DFT results

Task: estimate the HSE result for Ba2CuO2I (P21/m).
Answer: computed minimum direct band gap 3.96 eV, density ρ 4.79 g cm⁻³ and decomposition energy (negative if stable) -41 meV per atom

Q: What does HSE give for Rb3K(TeO3)2 (P-3m1)?
A: The computed minimum direct band gap is 4.89 eV, the computed fundamental gap including spin–orbit effects is 4.72 eV and the computed direct gap Eg,dir with spin-orbit coupling included is 4.89 eV.

Q: What does HSE give for Mg2CdTe3 (Imm2)?
A: The computed minimum direct band gap is 2.69 eV.

Task: estimate the HSE result for alpha-Li3Sc2(PO4)3.
Answer: computed minimum direct band gap 7.01 eV and computed fundamental gap including spin–orbit effects 6.98 eV

Q: What does r2SCAN+rVV10 give for Na3ReCl7 (Cm)?
A: The computed minimum direct band gap is 2.11 eV and the computed fundamental gap including spin–orbit effects is 1.83 eV.

Task: estimate the HSE result for PbMgO3 (R3c).
Answer: computed minimum direct band gap 2.10 eV

Q: What does HSE give for ordered Mg0.5Hg0.5Se (C2/m)?
A: The computed minimum direct band gap is 2.13 eV, the computed fundamental gap including spin–orbit effects is 1.68 eV and the computed direct gap Eg,dir with spin-orbit coupling included is 2.10 eV.

Task: estimate the HSE result for Ba2NiTe4O10Cl2 (P-1).
Answer: computed minimum direct band gap 4.56 eV and computed fundamental gap including spin–orbit effects 4.49 eV

Q: What does HSE give for calcium ferrite-type CaAl2O4 (Pnma)?
A: The computed minimum direct band gap is 6.76 eV.

Q: What does HSE give for rock-salt YN (Fm-3m)?
A: The computed minimum direct band gap is 1.54 eV, the density ρ is 5.87 g cm⁻³ and the decomposition energy (negative if stable) is -306 meV per atom.
When it is measured, the smallest direct gap is 1.45 eV (powder, optical absorption edge) and the density is 5.887 g/cm³ (X-ray).

Task: estimate the r2SCAN+D3 result for cubic CeO2.
Answer: computed minimum direct band gap 2.32 eV
Experimentally, it has a smallest direct gap of 3.27 eV (cubic fluorite, powder, UV-vis absorption).

Q: What does HSE give for SmYGeBr2 (P3m1) (remark: 4f levels left out)?
A: The computed minimum direct band gap is 0.87 eV.

Task: estimate the HSE result for CuIn2SeS3 (P1).
Answer: computed minimum direct band gap 0.57 eV

Task: estimate the HSE result for RbPmF4 (Pnma) (remark: 4f levels left out).
Answer: computed minimum direct band gap 9.27 eV

Task: estimate the HSE result for YOBr (P4/nmm).
Answer: computed minimum direct band gap 5.64 eV, computed fundamental gap including spin–orbit effects 5.52 eV and computed direct gap Eg,dir with spin-orbit coupling included 5.52 eV

Q: What does HSE give for SrCoAsO6 (P312)?
A: The computed minimum direct band gap is 2.24 eV.

Q: What does HSE give for NaCuCdSe2 (P2/c)?
A: The computed minimum direct band gap is 2.76 eV and the computed fundamental gap including spin–orbit effects is 2.44 eV.

Task: estimate the r²SCAN result for BaCu2Ge2O7 (Pnma).
Answer: computed minimum direct band gap 1.72 eV

Q: What does G₀W₀@PBE give for CaI2 (P-3m1) (geometry: r2SCAN-rVV10)?
A: The computed minimum direct band gap is 6.06 eV.

Q: What does G₀W₀@r2SCAN, plus r2SCAN's shift by spin-orbit coupling give for CsSc(SeO3)2 (Pnma) (geometry optimized with r2SCAN)?
A: The computed minimum direct band gap is 7.22 eV.
In experiments on it, the optical gap is 5.2 eV (298 K, UV-vis diffuse reflectance).

Q: What does HSE give for HfFeRhAl (F-43m)?
A: The computed minimum direct band gap is 0.88 eV and the computed fundamental gap including spin–orbit effects is 0.65 eV.

Q: What does HSE give for C4H12Cl3CuN2 (C2/c)?
A: The computed minimum direct band gap is 4.71 eV and the computed fundamental gap including spin–orbit effects is 4.67 eV.

Q: What does HSE give for ZrTi2O6 (P1)?
A: The computed minimum direct band gap is 4.38 eV and the computed fundamental gap including spin–orbit effects is 4.38 eV.

Q: What does HSE give for NaAsN2 (I-42d)?
A: The computed minimum direct band gap is 4.64 eV.

Q: What does r2SCAN+rVV10 give for C26H24N6O4 (P-1)?
A: The computed minimum direct band gap is 2.10 eV.

Task: estimate the HSE result for Ba3ZnSb2O9 (P-3m1).
Answer: computed minimum direct band gap 2.04 eV, computed fundamental gap including spin–orbit effects 1.92 eV and computed direct gap Eg,dir with spin-orbit coupling included 2.00 eV

Q: What does HSE give for B2O3 (R-3)?
A: The computed minimum direct band gap is 6.66 eV.

Task: estimate the HSE06+D3 result for zinc-blende GaAs (F-43m).
Answer: computed minimum direct band gap 1.61 eV, computed fundamental gap including spin–orbit effects 1.49 eV, density ρ 5.44 g cm⁻³ and decomposition energy (negative if stable) -423 meV per atom
When GaAs (F-43m) is measured, the band gap is 1.43 eV (bulk) and the density is 5.317 g/cm³ (zincblende, 300 K).

Task: estimate the HSE result for MgGaAlS4 (I-4).
Answer: computed minimum direct band gap 4.25 eV and computed fundamental gap including spin–orbit effects 4.23 eV

Q: What does r2SCAN+D3 give for monoclinic Li2ZrO3 (C2/c)?
A: The computed minimum direct band gap is 4.49 eV.
As measured, Li2ZrO3 (C2/c) has a smallest direct gap of 5.5 eV (powder, UV-vis diffuse reflectance).

Q: What does HSE give for Sr3Ga2As4 (C2/c)?
A: The computed minimum direct band gap is 1.46 eV.

Task: estimate the HSE result for SmBi3O4Cl4 (Pmm2) (remark: 4f levels left out).
Answer: computed minimum direct band gap 3.73 eV and computed fundamental gap including spin–orbit effects 3.38 eV